HSE06 + spin-orbit coupling predicts that mobile holes (h⁺) in Ag2MgSiS4 (#121) has a thermoelectric power (TEP) at 900 K with doping of 1e+18 per cubic centimetre of 768 μV K⁻¹, a thermoelectric power (TEP) at 900 K with doping of 1e+19 per cubic centimetre of 570 μV K⁻¹, a thermoelectric power (TEP) at 900 K with doping of 1e+20 per cubic centimetre of 373 μV K⁻¹ and a thermoelectric power (TEP) at 900 K with doping of 1e+21 per cubic centimetre of 188 μV K⁻¹.
DFT-r2SCAN predicts that Zr2NiCu3Si4 (P-4m2) has a reflectivity at 450 nm of 50 %, a reflectivity at 550 nm of 53 %, a reflectivity at 633 nm of 54 % and a reflectivity at 650 nm of 54 %.
DFT-r2SCAN predicts that LiCeNp2Se4 (#10) has a total magnetic moment per atom of 1.26 μB per atom.
DFT-r2SCAN predicts that Sr2ZnAl (#38) has an electronic density of states at the Fermi level N(E_F) of 0.73 per eV per atom.
DFT-HSE06 predicts that YZn4Ga (#65) (remark: doubtful: it includes the strain energy of another functional's geometry) has a ΔE_f of -0.31 eV/atom.
DFT-r2SCAN predicts that Ta2NbFe9 (#166) has a magnetic polarization J of 1.31 T and an electron spin polarisation at ε_F of -25 %.
DFT-r2SCAN gives Ba2GeO3 (#14) a ΔE_f of -2.47 eV/atom.
OFR2 predicts that a neutral tantalum vacancy (V_Ta) in Sc2TaRh9 (#123) (48-atom supercell, referenced to the pure elements) (remark: doubtful: it includes the strain energy of another functional's geometry) has an E_form of 4.75 eV.
DFT-r2SCAN predicts that Ca3Ge2As4 (#14) has an atomic volume of 24.6 A^3/atom. When it is measured, the volume is 24.41 Å³/atom (diffraction).
DFT-r2SCAN predicts that Sc2Ru3Cu (#166) has a mean Sc Bader volume of 11.0 Å3, a mean Ru Bader volume of 19.6 Å3 and a mean Cu Bader volume of 14.1 Å3.
r²SCAN+rVV10 predicts that C12H22CaO14 (C2) has a minimum H–O interatomic distance of 0.98 Å, a minimum H–C interatomic distance of 1.09 Å, a minimum C–O interatomic distance of 1.26 Å and a minimum Ca–O interatomic distance of 2.39 Å.
r²SCAN+rVV10 predicts that HgZn2Te3 (#9) has an atomic volume of 30.1 A^3/atom.
DFT-r2SCAN gives a Cr contact to InAlAs2(110) an interfacial energy γ of 1.49 J/m².
DFT-r2SCAN predicts that Mg2PtCu (#225) has a Pt 5d contribution to N(E_F) in states per eV per Pt atom of 0.19 and a Cu 3d contribution to N(E_F) in states per eV per Cu atom of 0.066.
DFT-r2SCAN predicts that Sr2RhIrO8 (#2) has an elastic stiffness constant C24 of 5.7 GPa, an elastic stiffness constant C25 of 2.8 GPa, an elastic stiffness constant C26 of 25.4 GPa, an elastic stiffness constant C34 of 0.0 GPa, an elastic stiffness constant C35 of -16.2 GPa and an elastic stiffness constant C36 of -3.7 GPa.
r²SCAN+rVV10 gives K8SnSb4 (#227) (T = 300 K) an upper cut-off frequency enclosing 50% of the integrated spectral thermal conductivity κ(ω) of 23 cm^-1 and an upper cut-off frequency enclosing 90% of the integrated spectral thermal conductivity κ(ω) of 74 cm^-1.
DFT-r2SCAN predicts that Rh4Si3P (#6) has a L* of 74, a CIELAB a* of -1, a CIELAB b* of -1 and a metric chroma C*_ab of 2.
r²SCAN+rVV10 gives Cs3AlTe3 (#14) a phonon contribution to the Helmholtz free energy (T = 50 K) of 15 meV per atom, a phonon contribution to the Helmholtz free energy (T = 100 K) of 4 meV per atom, a phonon contribution to the Helmholtz free energy (T = 200 K) of -33 meV per atom, a phonon contribution to the Helmholtz free energy (T = 298 K) of -82 meV per atom, a phonon contribution to the Helmholtz free energy (T = 600 K) of -275 meV per atom and a phonon contribution to the Helmholtz free energy (T = 1000 K) of -591 meV per atom.
DFT-r2SCAN predicts that Ca2Pd4AuGa3 (#115) has a reflectivity at 450 nm of 52 %, a reflectivity at 550 nm of 64 %, a reflectivity at 633 nm of 69 % and a reflectivity at 650 nm of 69 %.
DFT-r2SCAN gives Ta2Co3Si (#194) a Drude plasma frequency of 2.92 eV, a v_F,rms of 2.09 ×10⁵ m/s, a ρλ of 13.7 ×10⁻¹⁶ Ω m², a smallest intraband plasma frequency of 2.84 eV, a maximum Drude plasma frequency of 3.07 eV and a ρ × λ (best axis) of 12.5 ×10⁻¹⁶ Ω m².
DFT-r2SCAN gives ordered Pd3In0.5Ga0.5 (#123) a n(Pd 4d) per atom summed over filled states of 9.3, an occupied Pd 4d band center relative to the Fermi level of -2.60 eV, a n(In 5s) per atom summed over filled states of 1.1, an occupied In 5s band center relative to the Fermi level of -6.02 eV, a n(In 5p) per atom summed over filled states of 1.9 and an occupied In 5p band center relative to the Fermi level of -3.62 eV.
DFT-r2SCAN predicts that Y10IrAl3 (#194) has a DOS at the Fermi level (SOC included) of 0.91 per eV per atom and a SOC-corrected cohesive energy of 4.54 eV/atom.
r²SCAN+U gives In2AlCrO6 (#146) an elastic stiffness constant C11 of 375 GPa, an elastic stiffness constant C12 of 164 GPa, an elastic stiffness constant C13 of 116 GPa, an elastic stiffness constant C33 of 255 GPa, an elastic stiffness constant C44 of 102 GPa and an elastic stiffness constant C14 of 6.5 GPa.
DFT-r2SCAN gives Sr3IrO6 (#1) an elastic stiffness constant C11 of 162 GPa, an elastic stiffness constant C12 of 85.2 GPa, an elastic stiffness constant C13 of 73.3 GPa, an elastic stiffness constant C22 of 140 GPa, an elastic stiffness constant C23 of 69.9 GPa and an elastic stiffness constant C33 of 169 GPa.